{"compound": "Co6GaB2", "space_group": "Immm", "method": "r2SCAN", "highest magnetic moment on any atom [Bohr magnetons]": 1.40, "spontaneous magnetization [T]": 0.99, "absolute spin polarisation at the Fermi level [%]": 46, "E(lowest non-FM order) − E(FM) [meV per magnetic atom]": 17}
{"compound": "Fe3 Zn4", "space_group": "P6_3/m", "method": "r2SCAN", "highest magnetic moment on any atom [Bohr magnetons]": 2.76, "spontaneous magnetization [T]": 1.02, "absolute spin polarisation at the Fermi level [%]": 19, "E(lowest non-FM order) − E(FM) [meV per magnetic atom]": 58}
{"compound": "Co1 Sc1 Sn1", "space_group": "P4/nmm", "method": "r2SCAN", "highest magnetic moment on any atom [Bohr magnetons]": 1.43, "spontaneous magnetization [T]": 0.00, "absolute spin polarisation at the Fermi level [%]": 0.00, "E(lowest non-FM order) − E(FM) [meV per magnetic atom]": -24.2}
{"compound": "C1 Ge11 Li1 Mn11 O36", "space_group": "P1", "method": "HSE06", "remark": "the magnetic order is undecided", "highest magnetic moment on any atom [Bohr magnetons]": 4.23, "spontaneous magnetization [T]": 0.07, "E(lowest non-FM order) − E(FM) [meV per magnetic atom]": -18}
{"compound": "Hg2 Se6 Ta3", "space_group": "P3m1", "method": "r2SCAN+rVV10", "remark": "the magnetic order is undecided", "highest magnetic moment on any atom [Bohr magnetons]": 0.38, "spontaneous magnetization [T]": 0.10, "absolute spin polarisation at the Fermi level [%]": 32, "E(lowest non-FM order) − E(FM) [meV per magnetic atom]": 1}
{"compound": "Ba3Ni3As4", "space_group": "C2/m", "method": "r2SCAN", "remark": "the magnetic order is undecided", "highest magnetic moment on any atom [Bohr magnetons]": 0.06, "spontaneous magnetization [T]": 0.01, "absolute spin polarisation at the Fermi level [%]": 6, "E(lowest non-FM order) − E(FM) [meV per magnetic atom]": 0.0}
{"compound": "kutnohorite CaMn(CO3)2", "method": "r2SCAN+U", "highest magnetic moment on any atom [Bohr magnetons]": 4.30, "spontaneous magnetization [T]": 0.00, "E(lowest non-FM order) − E(FM) [meV per magnetic atom]": -2}
{"compound": "Al1 Ge1 Ni6", "space_group": "Fm-3m", "method": "r2SCAN", "highest magnetic moment on any atom [Bohr magnetons]": 0.25, "spontaneous magnetization [T]": 0.16, "absolute spin polarisation at the Fermi level [%]": 67, "E(lowest non-FM order) − E(FM) [meV per magnetic atom]": 11}
{"compound": "Cr1 Cu7 O48 Y24", "space_group": "P-1", "method": "r2SCANh", "remark": "the magnetic order is undecided", "highest magnetic moment on any atom [Bohr magnetons]": 2.29, "spontaneous magnetization [T]": 0.03}
{"compound": "CaRh", "space_group": "Cmcm", "method": "r2SCAN", "remark": "the magnetic order is undecided", "highest magnetic moment on any atom [Bohr magnetons]": 0.28, "spontaneous magnetization [T]": 0.06, "absolute spin polarisation at the Fermi level [%]": 6, "E(lowest non-FM order) − E(FM) [meV per magnetic atom]": -1}
{"compound": "Ag2 Eu1 Li1 P2", "space_group": "P-3m1", "method": "r2SCAN", "highest magnetic moment on any atom [Bohr magnetons]": 6.62, "spontaneous magnetization [T]": 0.00, "absolute spin polarisation at the Fermi level [%]": 0.00, "E(lowest non-FM order) − E(FM) [meV per magnetic atom]": -8}
{"compound": "In31 S32 Te16 W1", "space_group": "Cm", "method": "r2SCAN+rVV10", "remark": "the magnetic order is undecided", "highest magnetic moment on any atom [Bohr magnetons]": 1.44, "spontaneous magnetization [T]": 0.01, "E(lowest non-FM order) − E(FM) [meV per magnetic atom]": 0.0}
{"compound": "EuCo5", "space_group": "P6/mmm", "method": "r2SCAN", "highest magnetic moment on any atom [Bohr magnetons]": 6.73, "spontaneous magnetization [T]": 0.21, "absolute spin polarisation at the Fermi level [%]": 76, "E(lowest non-FM order) − E(FM) [meV per magnetic atom]": -91.2}
{"compound": "Cr3 Mg1 Te6", "space_group": "P-31m", "method": "r2SCAN", "highest magnetic moment on any atom [Bohr magnetons]": 3.44, "spontaneous magnetization [T]": 0.37, "absolute spin polarisation at the Fermi level [%]": 80, "E(lowest non-FM order) − E(FM) [meV per magnetic atom]": 60}
{"compound": "Co2 N2 U1", "space_group": "C2/c", "method": "r2SCAN", "remark": "the magnetic order is undecided", "highest magnetic moment on any atom [Bohr magnetons]": 1.95, "spontaneous magnetization [T]": 0.62, "absolute spin polarisation at the Fermi level [%]": 72, "E(lowest non-FM order) − E(FM) [meV per magnetic atom]": 2}
{"compound": "Ca1 Co1 O6 Si2", "space_group": "C2/c", "method": "r2SCAN+U", "highest magnetic moment on any atom [Bohr magnetons]": 2.63, "spontaneous magnetization [T]": 0.00, "E(lowest non-FM order) − E(FM) [meV per magnetic atom]": -2, "experiment": "ordered moment = 3.3 μB (for Co, neutron powder diffraction)"}